Calculated properties

r2SCAN predicts that Mn3Ni (P4/mmm) has a Mn–Ni nearest-neighbor distance of 2.55 Å and a closest Mn–Mn contact distance of 2.66 Å.

PBEsol with spin–orbit coupling predicts that SrAu2Ga2 (P4/nmm) has a temperature coefficient of resistivity at 300 K of 0.34 % per K, a specific electrical resistance at 77 K of 7.9 μΩ cm, a 300 K resistivity of a 8 nm line along the most conductive of the three axes of 38 μΩ cm, a current-weighted average electron MFP ⟨ℓ⟩ at 300 K of 4.3 nm, a Drude momentum relaxation time at 300 K of 6.1 fs and a κe (Wiedemann–Franz, 300 K) of 21 W/m·K.

HSE06 predicts that BaFe2F8 (C2) has an electronic contribution to the dielectric constant of 2.46, an index of refraction of 1.57, a double refraction of 0.030, an optical reflectivity at photon energies below Eg of 0.049 and a clamped-ion polarisability of 12.0 Å³ per formula unit.

r2SCAN gives Zr3Co2Au3 (P-62m) a λ_dip (reflectance) of 550 nm and a reflectance R(λ_dip) of 50 %.

r2SCAN predicts that CuAu4 (I4/mmm) has a stiffness matrix element C11 of 169 GPa, a stiffness matrix element C12 of 145 GPa, a stiffness matrix element C13 of 151 GPa, a stiffness matrix element C33 of 163 GPa, a stiffness matrix element C44 of 39.8 GPa and a stiffness matrix element C66 of 29.3 GPa.

r2SCAN+rVV10 gives Y4RuSe2 (Cmcm) a formation energy of -1.24 eV per atom.

r2SCAN gives CoNi5 (P4/mmm) (+1.6% uniaxial strain along [110]) a lowest optical-branch frequency at the BZ center (negative for an imaginary mode) of 110.2 cm-1.

r2SCAN with HSE06 band edges predicts that the N self-interstitial in yttrium carbodiimide (C2/m) (remark: further charges may be stable) has a zero-phonon energy for hole capture at a centre of charge -1 of 2.01 eV, a lattice reorganization energy λ (h⁺ capture, initial q = -1) of 0.91 eV, a mean phonon energy ħω for hole capture at q = -1 of 65 meV, a Huang–Rhys factor (lower bound) for hole capture in the -1 charge state of 14.1, a classical hole capture barrier (q = -1) of 0.33 eV and a free-to-bound emission peak (radiative hole capture, initial q = -1) of 1.10 eV.

r2SCAN with HSE06 band edges gives N incorporated on the O sublattice in RbSmO2 (R-3m) (defect formation energy minimized over growth conditions) an E_f(q = +2, EF = E_VBM) of 0.15 eV, an E_f(q = +1, EF = E_VBM) of 0.83 eV, an E_f(q = 0, EF = E_VBM) of 2.29 eV and an E_f(q = -1, EF = E_VBM) of 4.67 eV.

r2SCAN predicts that Rb3NpF6 (P21/c) has a μ_0M_s of 0.21 T.

PBEsol gives CuInAl3GaO8 (R3m) a lowest optical-branch frequency at the BZ center (negative for an imaginary mode) of 81.40 cm-1.

PBEsol gives a neutral Zn monovacancy (14-fold site) in Y4Zn3Ga (R-3m) (32-atom supercell, elemental reference states) a formation energy E_f of 1.11 eV.

r2SCAN+U gives the (1 0 1) surface of K2NiF4-type potassium tetrafluoromanganate(II) (outermost layer a half layer of F, subsurface K, from the bulk band edges) a surface EA of 0.62 eV.

r2SCAN gives VB3 (C2/m) a shear elastic modulus of 253 GPa, an elastic modulus of 580 GPa, a Poisson coefficient of 0.15, a mass per unit volume of 4.49 g/cc, a K of 270 GPa and an elastic anisotropy index Aᵁ of 0.31.

r2SCAN predicts that CuZn2GeSe4 (I-42m) has a selenium electric field gradient (Vzz) of 14.8 ×10²¹ V/m² and an EFG asymmetry (Se) of 0.50.

In the lab, Cl (Cmce) at ambient pressure shows a highest zone-centre phonon of 540 cm⁻¹ (15 K, Raman spectroscopy). PET-OMat-S+D3(BJ) (machine-learned potential) predicts that chlorine (Cmce) (at 3 GPa) (remark: without LO-TO splitting) has an ω_max(Γ) of 467 cm-1.

r2SCAN predicts that Zr3Rh4In (Pmma) has a Zr–Rh nearest-neighbor distance of 2.74 Å and a Rh–In nearest-neighbor distance of 2.85 Å.

TM gives Nb2WCo4Ni (Pmmm) a density of states N(E) averaged over approximately EF ± 0.2 eV of 0.893 states/eV per atom.

r2SCAN gives MoZn13 (C2/m) a molybdenum 4d occupation number per atom of 6.5, a normalized first moment of the occupied Mo 4d projected density of states about EF of -2.05 eV, a zinc 3d occupation number per atom of 10 and a normalized first moment of the occupied Zn 3d projected density of states about EF of -7.66 eV.

HSE06 predicts that Ag2InGaSe4 (1 0 1) (I-4) (outermost layer Ag, subsurface Se, from the bulk band edges) has a surface EA of 4.68 eV.

r2SCAN+rVV10 predicts that RbSH·H2O (Cmc21) has a VB1–VB2 splitting of 0.15 eV.

r2SCAN+rVV10 predicts that a MgSc2S4(100)/Cu2ZnSnS4(001) stack has a work of interfacial separation of 0.808 J m-2, a closest atomic contact across the interface of 2.22 Å and an interfacial dipole shift of 0.995 eV.

r2SCAN predicts that chalcopyrite copper gallium telluride has a min. mode Gruneisen parameter at Γ (wavenumbers over 50 cm⁻¹) of -1.07, a −∂ln ω/∂ln V of the highest-frequency phonon at Γ of 1.43, a slope of wavenumber versus pressure for the highest mode at the Brillouin zone centre of 5.30 cm⁻¹ per GPa, a highest Γ-point phonon frequency without LO–TO splitting of 205 cm-1, a frequency–pressure slope of the highest-lying Raman line of 5.30 cm⁻¹ per GPa and a bulk modulus B under hydrostatic conditions of 55 GPa.

PBEsol ΔSCF, scaled to measurement predicts that Na2Li2Sr2CaSi2N6 (P1) has an estimated energy of the first Ce³⁺ 4f–5d absorption band of 2.51 eV.

r2SCAN+rVV10 gives MnGaAlSe4 (I-4) (300 K) a third- to second-order force ratio F3/F2 in percent at classical thermal displacements of 18, a four-phonon scattering as a percentage of all scattering of heat-carrying phonons of 8 and a percentage contribution of tunneling to thermal conductivity of 1.

HSE06 gives Si5C (P3m1) (at 4 GPa) a lowest optical-branch frequency at the BZ center (negative for an imaginary mode) of 102.2 cm-1.

r2SCAN predicts that Ni7GaO12 (R3) has a formation energy of -1.18 eV per atom.

r2SCAN gives Cu3Ag2In8 (Cmmm) a Cu 3d contribution to N(EF) in states per eV per Cu atom of 0.088, an Ag 4d contribution to N(EF) in states per eV per Ag atom of 0.053, an In 5s contribution to N(EF) in states per eV per In atom of 0.12 and an In 5p contribution to N(EF) in states per eV per In atom of 0.30.

PBEsol gives a neutral Pt monovacancy (next to 4 Ga and 8 Pt) in TiPt6Ga (P4/mmm) (32-atom supercell, elemental reference states) (remark: doubtful) a formation energy E_f of 1.36 eV.

r2SCAN gives crystalline ReTa on amorphous ZrO2 with 4.5 O/nm² between them (remark: a learned potential made the glass; this method failed its lab check) an eWF of 4.095 eV.

r2SCAN+rVV10 gives C11H14N3O5P (P-1) a mh* at 4° from [1−11] of 21 mₑ and a mh* at 17° from [11−1] of 32 mₑ.

r2SCAN and r2SCAN+rVV10 gives Ga2SnGeS6 (Fdd2) an electronic contribution to the dielectric constant of 6.16, an index of refraction of 2.48, a double refraction of 0.263, an optical reflectivity at photon energies below Eg of 0.181, a clamped-ion polarisability of 35.6 Å³ per formula unit and a highest polar LO phonon frequency of 423 cm-1.